crystal	space group	system	functional	remark	result	experimental value
Sc(NH3)Br3	P-1	-	r²SCAN+rVV10	-	bulk over shear modulus 2.38; longitudinal sound speed 2.60 km/s; transverse sound speed 1.35 km/s; mean sound speed 1.51 km/s; Debye temperature 169 K; minimum lattice thermal conductivity 0.41 W/(m K)	-
PbAlO(BO3)	Pnma	-	PBE+D3	-	lattice constant a 6.899 Å; lattice constant b 5.777 Å; lattice constant c 8.163 Å	a = 6.921, b = 5.713, c = 8.021 Å (295 K, powder neutron diffraction, on the paper's own axes)
barium copper sulfur fluoride	P4/nmm, No. 129	barium on the copper site (BaCu)	r²SCAN with HSE06 band edges	-	unpaired electrons (charge +1) 0.00; unpaired electrons (charge 0) 1; unpaired electrons (charge -1) 0.00	-
BaLa<sub>2</sub>Sc<sub>2</sub>O<sub>7</sub>	P4<sub>2</sub>/mnm, No. 136	substitutional fluorine impurity at the oxygen site (FO), Wyckoff position 8j (0.3, 0.3, 0.29)	r²SCAN with HSE06 band edges	further charges may be stable	transition level above valence band (+1/-1) 4.75 eV; transition level below conduction band (+1/-1) 0.58 eV	-
CaSb<sub>2</sub>F<sub>8</sub>	C2/m, No. 12	-	the RPA on formation and cohesion (on r²SCAN's orbitals)	-	cohesive energy by the RPA 4.00 eV per atom; formation energy by the RPA -2.83 eV per atom	-
Cd2Hg2SSe3	P3m1	-	r2SCAN	-	shear modulus (Hill average) 14.26 GPa; Young's modulus (Hill average) 39.24 GPa; elastic constant C11 72.72 GPa; elastic constant C12 45.54 GPa; elastic constant C13 38.49 GPa	-
SrHfBi<sub>2</sub>	R-3m, No. 166	-	r²SCAN+rVV10	-	shear modulus 31.2 GPa; Young's modulus 78.2 GPa; Poisson ratio 0.25; density 9.04 g/cm³; hydrostatic bulk modulus 53.1 GPa; universal anisotropy index 1.7	-
SrSnN<sub>2</sub>	I-42d, No. 122	-	r2SCAN	-	mean longitudinal polar phonon 53 meV	-
Ca<sub>3</sub>S<sub>2</sub>Cl<sub>2</sub>	C2/m, No. 12	-	r²SCAN+rVV10 shifted to the HSE06 gap	-	onset of direct absorption at 1 per μm 4.61 eV; calculated onset above band gap 0.31 eV; onset of direct absorption at 10 per μm 4.89 eV; direct absorption at 589 nm 0.00 per μm; efficiency of an ideal solar cell 0.5 μm thick by direct absorption 0.0 %	-
MgCd4O5	I-4	-	r2SCAN	-	elastic constant (C11) 132 GPa; elastic constant (C12) 94.4 GPa; elastic constant (C13) 105 GPa; elastic constant (C33) 125 GPa; elastic constant (C44) 36.2 GPa; elastic constant (C66) 27.1 GPa	-
As substituting for Si at the PdSi(001)/Si(111) interface	-	at a coverage of 1.3 × 10¹⁴ atoms cm⁻²	HSE06	an idealized interface; the same calculation in r2SCAN failed its lab check	electron barrier 0.76 eV; hole barrier 0.39 eV	-
In<sub>4</sub>Sn<sub>3</sub>O<sub>12</sub>	P-1, No. 2	spin polarisation off	r²SCAN+rVV10	-	volume 12.1 Å³/atom	-
Ba<sub>2</sub>IF<sub>3</sub>	P-3m1, No. 164	-	r2SCAN	-	energy above hull 22 meV/atom; cohesive energy 5.00 eV/atom; density 5.34 g/cm³; formation energy with spin-orbit coupling -3.666 eV/atom	-
In<sub>3</sub>Al<sub>2</sub>P<sub>3</sub>As<sub>2</sub>	Imm2, No. 44	-	LDA	-	calculated band gap 0.77 eV	-
HgAuBr<sub>4</sub>	C2/c, No. 15	-	r²SCAN+rVV10 shifted to the HSE06 gap	-	refractive index at long wavelengths 2.45; electronic permittivity 6.00; refractive index at 589 nm 2.28; birefringence at long wavelengths 0.760; birefringence at 589 nm 0.471; onset of direct absorption at 1 per μm 1.45 eV	-
Ag5Te4	I4/m	-	r2SCAN	-	mean Bader basin volume (Ag) 18.5 Å³; mean Bader basin volume (Te) 32.4 Å³	-
Zn<sub>5</sub>Te<sub>4</sub>Se	C2, No. 5	substitutional antimony impurity at the tellurium site (SbTe)	r²SCAN, against HSE06's band edges	-	defect's deepest level, from the nearer band edge 0.53 eV; defect's acceptor level, above the valence-band top 0.53 eV; defect's classical barrier to capture 2.73 eV; peak energy of the acceptor's emission 1.42 eV	-
C49 HfSi2	Cmcm	(021) surface	r2SCAN	-	work function 4.82 eV	HfSi2 (Cmcm): work function 4.51 eV (298 K)
Ca<sub>2</sub>(Se<sub>2</sub>O<sub>5</sub>)(SeO<sub>3</sub>)	P-1, No. 2	-	HSE06	-	calculated band gap 4.92 eV	-
Pb<sub>2</sub>AlTaO<sub>6</sub>	Fm-3m, No. 225	ε<sub>biax</sub> = -3% in the (001) plane	LDA	-	volume 11.3 Å³/atom	-
CaMnZnP	P4/nmm, No. 129	-	r²SCAN + SOC	-	magnetic anisotropy energy 0.10 meV per magnetic atom	-
Zn5Al3	Cmmm	(110) surface, ending in 2 Zn over ZnAl and, on the other side, ending in ZnAl over ZnAl and ZnAl	r2SCAN	-	mean surface energy 0.85 J/m²; mean tensile surface stress averaged over directions 1.5 N/m	-
CaGeO3 wollastonite	P-1	-	r²SCAN with independent particles and HSE06's gap, at 589 nm	-	birefringence at 589 nm, if that lies below the direct gap 0.045; refractive index at 589 nm, if that lies below the direct gap 1.70	-
B2 PdAl	Pm-3m	-	rVV10	-	formation energy -0.82 eV/atom	PdAl (phase not stated): formation enthalpy -180 kJ/mol
Cd<sub>3</sub>SnSe<sub>4</sub>	I-42m, No. 121	-	PBEsol	-	lowest optical phonon at the zone centre (negative if imaginary) 32.04 cm⁻¹; mean electronic relative permittivity 8.407; long-wavelength refractive index (mean over directions) 2.900	-
La2TiIr4Ge3	P-4m2	-	r2SCAN	-	field gradient Vzz (La) 5.00 ×10²¹ V/m²; field gradient's asymmetry (La) 0.93; quadrupole coupling size (La) 24.9 MHz; highest NQR line (La) 4.84 MHz; field gradient Vzz (Ti) 1.60 ×10²¹ V/m²; field gradient's asymmetry (Ti) 0.00	-
Li<sub>2</sub>Pr<sub>2</sub>Ge<sub>3</sub>	Cmcm, No. 63	-	r2SCAN	-	resistivity times mean free path along worst axis 127 ×10⁻¹⁶ Ω m²	-
Pu2O3	Ia-3	-	r2SCAN	-	energy above hull 0.0 meV/atom; cohesive energy 6.44 eV/atom; density 10.71 g/cm³; formation energy with spin-orbit coupling -3.409 eV/atom	density 10.2 g/cm³ (cubic, theoretical density); Pu2O3 (P-3m1): formation enthalpy -1656 kJ/mol (298 K, assessed from high-temperature oxygen equilibrium measurements)
Rb<sub>2</sub>PtI<sub>2</sub>Cl<sub>4</sub>	I4/mmm, No. 139	-	r²SCAN+rVV10	-	field gradient Vzz (Rb) 1.11 ×10²¹ V/m²; field gradient's asymmetry (Rb) 0.00; quadrupole coupling size (Rb) 3.58 MHz; highest NQR line (Rb) 1.79 MHz; field gradient Vzz (I) 83.9 ×10²¹ V/m²; field gradient's asymmetry (I) 0.00	-
PtSeS	P-3m1, No. 164	substitutionally disordered alloy	r²SCAN+rVV10	-	formation energy -0.43 eV/atom	-
TlIn<sub>4</sub>I<sub>5</sub>	R-3m, No. 166	neutral indium-site vacancy (VIn) (site 1 of 2), 30-atom supercell	HSE06	-	calculated widest gap near the Fermi level 1.928 eV; calculated gap between filled and empty levels 0.000 eV	-
BaLa<sub>2</sub>Cr<sub>2</sub>TiO<sub>9</sub>	Cmmm, No. 65	-	r²SCAN+U shifted to the HSE06 gap	-	onset of direct absorption at 1 per μm 3.53 eV; calculated onset above band gap 0.05 eV; onset of direct absorption at 10 per μm 3.96 eV; direct absorption at 589 nm 0.00 per μm; efficiency of an ideal solar cell 0.5 μm thick by direct absorption 1.2 %	-